Computed values

According to r2SCAN, orthorhombic NbPt4V (Pmmm) has a Vzz(Nb) of 3.59 ×10²¹ V/m², an electric field gradient asymmetry η at the niobium nucleus of 0.95, a magnitude of e²qQ/h at the Nb site of 27.8 MHz, a position of the highest-frequency peak in the niobium NQR spectrum of 4.27 MHz, a Vzz(V) of 2.67 ×10²¹ V/m² and an electric field gradient asymmetry η at the vanadium nucleus of 0.67. According to r2SCAN, rhombohedral Ca3O18Sc2Se6 (R-3c) (evaluated at temperature T = 300 K) has a 50% quantile of the κL-weighted phonon frequency distribution for a 100 nm grain size of 48 1/cm and a 90% quantile of the κL-weighted phonon frequency distribution for a 100 nm grain size of 126 1/cm. According to r2SCAN with spin–orbit coupling, tetragonal AuCl6Cs2I (I4/mmm) has a band gap Eg including spin-orbit coupling (r2SCAN) of 0.22 eV. According to HSE06 with spin–orbit coupling, n-type carriers in orthorhombic C6H12Cl2GeSe2 (Cmc21) has a Seebeck coefficient α for a doping density of 1e+18/cm³ at 900 K of -736 μV K⁻¹, a Seebeck coefficient α for a doping density of 1e+19/cm³ at 900 K of -537 μV K⁻¹, a Seebeck coefficient α for a doping density of 1e+20/cm³ at 900 K of -340 μV K⁻¹ and a Seebeck coefficient α for a doping density of 1e+21/cm³ at 900 K of -147 μV K⁻¹. According to vdW-DF3-opt1, rhombohedral As4Se3 (R-3m) (at a pressure of 1.5 GPa) has a wavenumber of the lowest-lying optical phonon at the Brillouin zone centre (negative if imaginary) of 44.73 1/cm. According to PBEsol, cubic KO3Ta (+1.2% shear, axes [110] and [001]) has a computed Eg of 2.11 eV. Experimentally, KO3Ta (Pm-3m) has a band gap of 3.6 eV (n-type). At the r2SCAN level, cubic NiTe2 (Pa-3) shows an average volume per atom of 21.8 A^3/atom. Measurements on NiTe2 (P-3m1) find a volume of 22.94 Å³/atom (diffraction). At the r2SCAN with spin–orbit coupling level, Rh(NH3)3Cl3 (P21/m) shows an energy separation of the spin-split valence bands of 0.00 meV, a valence-band spin-splitting constant of 0.00 eV Å, a conduction-band spin splitting of 0.00 meV and a conduction-band spin-splitting coefficient α of 0.00 eV Å.